{"compound": "KAg2SbSe4", "space_group": "I-42m", "system": "(100)-plane biaxial strain: +0.5%", "method": "r2SCAN-L", "energy difference ΔE with respect to the unstrained lattice [meV atom⁻¹]": -0.198, "mean in-plane normal stress in the tension-positive convention [GPa]": 0.053}
{"compound": "orthorhombic WO2", "space_group": "Pnma", "method": "HSE06", "calculated energy band gap [eV]": 1.56}
{"compound": "Cu2HgGeTe2S2", "space_group": "Fmm2", "system": "free holes", "method": "r2SCAN with spin–orbit coupling", "remark": "The undoped crystal's own electrons and holes change the coefficient by 10 μV/K or more up to 10²⁰ per cm³ at 300 K, up to 10²⁰ at 600 K and up to 10²¹ at 900 K, and the second set's often at heavier doping and lower temperature too. Those values, of which some even have their sign reversed, hang on the overlap, and on giving electrons and holes the same relaxation time. r2SCAN can close a real gap. HSE06 gives these bands a gap of 0.40 eV", "S at carrier concentration 1e+18 cm⁻³ and T = 300 K [μV/K]": -13, "S at carrier concentration 1e+19 cm⁻³ and T = 300 K [μV/K]": 9, "S at carrier concentration 1e+20 cm⁻³ and T = 300 K [μV/K]": 106, "S at carrier concentration 1e+21 cm⁻³ and T = 300 K [μV/K]": 77}
{"compound": "SrCu2Se2", "space_group": "C2/c", "method": "GGA-PBEsol", "lowest zone-center optical phonon frequency (negative if imaginary) [cm⁻¹]": 40.03}
{"compound": "V2NbC2", "space_group": "C2/c", "method": "r²SCAN", "N(E) within ~0.2 eV of EF [states/eV per atom]": 0.518}
{"compound": "BaYAgSe3", "space_group": "Cmcm", "method": "r2SCAN+rVV10", "calculated density [g/cm³]": 5.91, "decomposition energy ΔEd (compound minus competing phases) [meV atom⁻¹]": -21, "cohesive energy of the solid [eV per atom]": 4.78}
{"compound": "2H-CuAlO2", "space_group": "P63/mmc", "system": "(11-20)-plane biaxial strain: +1%", "method": "PET-OMat-S (machine-learned potential)", "V/N [Å³/atom]": 10.4, "observed": "unstrained CuAlO2 (P63/mmc): volume = 9.99 Å³/atom (diffraction)"}
{"compound": "Na4B2O5", "space_group": "C2/c", "system": "free holes", "method": "HSE06 with spin–orbit coupling", "remark": "The holes are so heavy that they may hop rather than move in bands, which the calculation assumes", "S at carrier concentration 1e+18 cm⁻³ and T = 600 K [μV/K]": 864, "S at carrier concentration 1e+19 cm⁻³ and T = 600 K [μV/K]": 666, "S at carrier concentration 1e+20 cm⁻³ and T = 600 K [μV/K]": 467, "S at carrier concentration 1e+21 cm⁻³ and T = 600 K [μV/K]": 266}
{"compound": "LaYAl2", "space_group": "Fm-3m", "method": "r²SCAN", "bulk modulus [GPa]": 58}
{"compound": "In3SbSe2", "space_group": "I4/mmm", "method": "GGA-PBEsol", "lowest zone-center optical phonon frequency (negative if imaginary) [cm⁻¹]": 28.81}
{"compound": "olivine-type Li2ZnBr4", "method": "r²SCAN", "bulk modulus [GPa]": 21}
{"compound": "Mg4Ir7As6", "space_group": "Im-3m", "method": "r²SCAN", "shortest Ir–As bond length [Å]": 2.53, "shortest Mg–Ir bond length [Å]": 2.87}
{"compound": "LaAuSn", "space_group": "P63mc", "method": "PBEsol+SOC", "calculated energy band gap [eV]": 0.00}
{"compound": "K2O (110) with a Mo2C (101) overlayer", "method": "r2SCAN+rVV10 with HSE06 band edges", "remark": "this method failed a lab check: a barrier's change between two metals on one substrate", "φBn [eV]": 0.34, "φBp [eV]": 2.88}
{"compound": "AgCuZnGeTe4", "space_group": "I-4", "system": "+1.5% biaxial strain in the (001) plane", "method": "r2SCAN-L", "N(E) within ~0.2 eV of EF [states/eV per atom]": 0.094}
{"compound": "Mo4Co2CuNi", "space_group": "Pmm2", "system": "2 + 2 superlattice", "method": "GGA-PBEsol", "N(E) within ~0.4 eV of EF [states/eV per atom]": 0.833}